## RhNb3S6 (space group P6322)
r²SCAN results
energy above hull: 0.0 meV/atom
cohesive energy: 5.44 eV/atom
states at Fermi level: 0.29 per eV per atom
unenhanced Sommerfeld coefficient: 6.9 mJ/(mol K²)
density: 5.46 g/cm³

## YIr2Si2 (space group I4/mmm)
r²SCAN results
electron phonon coupling lambda: 0.34
three lowest branches share of lambda: 25 %
superconducting temperature: 0.00 K
superconducting temperature anisotropic: 0.14 K
Sommerfeld coefficient with phonon enhancement: 6.3 mJ/(K² mol of formula units)
states of both spins at Fermi level: 0.40 per eV per atom
experimental value: YIr2Si2 (P4/nmm): superconducting temperature 2.52 K (by heat capacity, on a polycrystal), Sommerfeld coefficient 8 mJ/(mol K²) (from the heat capacity, on a polycrystal)

## Sr2Ni4CuSb3 (space group P-4m2)
PBEsol+DMFT results
electronic heat capacity coefficient γ: 19.54 mJ/(mol K²)

## Ti6Ni5Zn (space group C2/m)
r²SCAN results
energy above hull: 47 meV/atom
cohesive energy: 4.73 eV/atom
states at Fermi level: 0.74 per eV per atom
unenhanced Sommerfeld coefficient: 21.0 mJ/(mol K²)
density: 6.53 g/cm³

## amorphous Al0.56Zr0.26Hf0.18OxNy (N/(N+O) = 0.5)
r2SCAN+rVV10 results
remark: a learned potential made the glass
vibrational entropy at 300 K: 1.92 k_B per atom
zero-point energy: 81.2 meV/atom

## CoCuGa2 (space group P4/mmm)
r²SCAN results
energy above hull: 78 meV/atom
cohesive energy: 3.67 eV/atom
states at Fermi level: 0.24 per eV per atom
unenhanced Sommerfeld coefficient: 2.24 mJ/(mol K²)
density: 8.73 g/cm³

## Pt3AuBi8 (space group R-3)
r2SCAN, harmonic, at constant volume results
harmonic heat capacity at 298 K by r2SCAN: 294 J/(mol K)

## Mg2ZrAu3 (space group P4/mmm)
r²SCAN results
energy above hull: 33 meV/atom
cohesive energy: 3.83 eV/atom
states at Fermi level: 0.42 per eV per atom
unenhanced Sommerfeld coefficient: 5.94 mJ/(mol K²)
density: 11.07 g/cm³
formation energy with spin-orbit coupling: -0.614 eV/atom

## ZrSn2O6 (space group P-31m)
r²SCAN results
isochoric heat capacity (50 K): 18.9 J/(mol K)
isochoric heat capacity (100 K): 60.3 J/(mol K)
isochoric heat capacity (200 K): 130.5 J/(mol K)
isochoric heat capacity (298 K): 169.2 J/(mol K)
isochoric heat capacity (600 K): 207.9 J/(mol K)
isochoric heat capacity (1000 K): 217.8 J/(mol K)

## Ba4ZnNb3O12 (space group Im-3m)
r²SCAN results
energy above hull: 43 meV/atom
cohesive energy: 6.16 eV/atom
states at Fermi level: 0.25 per eV per atom
unenhanced Sommerfeld coefficient: 11.6 mJ/(mol K²)
density: 6.54 g/cm³

## TiAl7 (space group Fm-3m), -1% biaxial strain parallel to (001)
PBEsol+DMFT results
electronic heat capacity coefficient γ: 14.168 mJ/(mol K²)

## ScMgCu4Al2 (space group P4/mmm)
r²SCAN results
energy above hull: 61 meV/atom
cohesive energy: 3.85 eV/atom
states at Fermi level: 0.30 per eV per atom
unenhanced Sommerfeld coefficient: 5.60 mJ/(mol K²)
density: 5.48 g/cm³